When HfFe6Ge4Si2 (P6/mmm) is calculated with DFT-r2SCAN, the stiffness coefficient c11 is 287 GPa, the stiffness coefficient c12 is 85.2 GPa, the stiffness coefficient c13 is 72.2 GPa, the stiffness coefficient c33 is 354 GPa and the stiffness coefficient c44 is 80.3 GPa.

We ran DFT-r2SCAN on Mg2GaCr3S8 (R-3m) and found that its computed Eg (direct) is 1.86 eV.

We ran DFT-r2SCAN on Li6O6RbSb (R-3m, no. 166) and found that its average Bader charge of Rb is 0.78 e, its average Bader charge of Li is 0.88 e, its average Bader charge of Sb is 2.98 e and its average Bader charge of O is -1.51 e.

We ran mBEEF on Al2CrFe2Ir2Ti (P-4m2, no. 115) (remark: not the ground state) and found that its N(E) within ~0.2 eV of EF is 0.146 states/eV per atom, its DOS spin polarization near EF is 61.09 % and its largest atomic spin magnetic moment is 2.500 Bohr magnetons.

When AuLa3O (Pnma, no. 62) is calculated with r²SCAN+rVV10, the number of electrons in occupied 2p states per O atom is 4.8 and the band center ε_2p − EF of occupied O states is -5.16 eV.

When Ca2MgO6Rh (P2_1/c, no. 14) is calculated with DFT-HSE06, the computed band-gap energy is 1.35 eV.

When a strontium-on-calcium antisite defect (SrCa) in CaSnSr (Pnma, no. 62) (at the defect's most favorable μ limit) is calculated with r²SCAN with HSE06 band edges, the defect formation energy ΔHD,q (q = 0, EF = EV) is 0.06 eV.

We ran DFT-r2SCAN on Fe8Nb3Sn (P3m1, no. 156) and found that its magnetization M is 1.43 μB/atom.

We ran the study of a defect (r²SCAN, against HSE06's band edges, with one trapped carrier's self-interaction removed) on an yttrium dopant on a hafnium site (YHf) in ordered Hf0.75Ti0.25O2 (I-42m, no. 121) and found that its E_f(defect) at EF = (EV + EC)/2 for the most favorable chemical potentials is -0.17 eV.

We ran DFT-r2SCAN on Mo2Ta2W3 (C2/m, no. 12) and found that its average Bader charge of Ta is 0.66 e, its average Bader charge of W is -0.34 e and its average Bader charge of Mo is -0.15 e.

When Tl2ZnFeF6 (Immm) is calculated with r²SCAN+U, the magnetization M is 0.00 μB/atom.

When C10H16I2N4S2Zn (P-1) is calculated with r²SCAN+rVV10, the ΔE_hull is 206 meV/atom, the cohesive energy is 4.26 eV per atom, the volumetric mass density is 2.24 g/cm^3 and the formation energy with SOC is -0.138 eV per atom.

When P63/mmc Hf2S(0001) on Fm-3m GeTe(100) is calculated with r²SCAN+rVV10 with HSE06 band edges (remark: this method failed a lab check: a barrier's change between two metals on one substrate), the barrier height ΦBn is 0.26 eV and the barrier height ΦBp is 0.02 eV.

We ran DFT-r2SCAN on CoS5Sb2Sr (P2_1/c, no. 14) and found that its formation energy from the elements is -0.80 eV per atom.

In experiments on Os (P63/mmc), the bulk modulus is 418 GPa (hcp). We ran DFT (LDA) on hexagonal close-packed osmium and found that its B0 is 451 GPa.

In experiments on CsPbI3 (Pnma), a = 10.45, b = 4.796, c = 17.76 Å (295 K, diffraction, on the paper's own axes). When γ-cesium lead iodide (uniaxial [100] strain of -1.6%) is calculated with DFT-HSE06, the cell length a is 10.65 Å, the b is 4.883 Å, the unit-cell edge length c is 18.18 Å, the volumetric mass density is 5.066 g/cm^3, the mean nearest-neighbor separation is 3.338 Å and the minimum first-shell distance around Cs is 3.954 Å.

We ran r²SCAN+rVV10 on 1L-WSi2N4 supported on Zn(0001) and found that its work of separation without relaxation is 0.363 J m⁻², its vertical separation dz at the interface is 3.407 Å, its contact work function is 4.179 eV and its vacuum level (VL) shift due to the added sheet is -0.358 eV.

We ran DFT-r2SCAN on Sc3TiZr4 (Pmm2, no. 25) and found that its number of electrons in occupied 3d states per Sc atom is 1.9, its band center ε_3d − EF of occupied Sc states is -1.03 eV, its number of electrons in occupied 4d states per Zr atom is 3.1, its band center ε_4d − EF of occupied Zr states is -1.22 eV, its number of electrons in occupied 3d states per Ti atom is 2.9 and its band center ε_3d − EF of occupied Ti states is -1.03 eV.

When aluminum monotelluride (AlTe) (C2/m, no. 12) (T = 600 K) is calculated with r²SCAN+rVV10, the Λ_median of heat-carrying phonons is 25 nm, the median vg of heat-carrying phonons is 1.6 km/s and the median τph (heat carriers) is 14 ps.

We ran OFR2 on Cr4Ga (I4/m, no. 87) and found that its N(E) within ~0.2 eV of EF is 0.690 states/eV per atom.

We ran DFT-r2SCAN on InNSc2 (P6_3/mmc, no. 194) and found that its modulus of rigidity is 75 GPa and its Young's modulus E is 183 GPa.

When Ge3Li2Nd2 (Cmcm, no. 63) is calculated with DFT-r2SCAN, the B0 is 67 GPa.

We ran DFT-HSE06 on Zr2TiCo3Cu6 (Fmmm) (-0.8% biaxial strain in the (001) plane) and found that its volume is 12.9 Å³ per atom.

We ran PET-OMat-S (machine-learned potential) on In4AlP5 (I-4) and found that its elastic constant C44 is 45.75 GPa, its polycrystalline Poisson's ratio ν (Hill average) is 0.269, its Vickers hardness HV from an empirical formula is 5.209 GPa, its polycrystalline P-wave velocity is 5.080 km/s, its transverse acoustic velocity vT in polycrystalline form is 2.854 km/s and its Debye temperature from elastic constants is 322.8 K.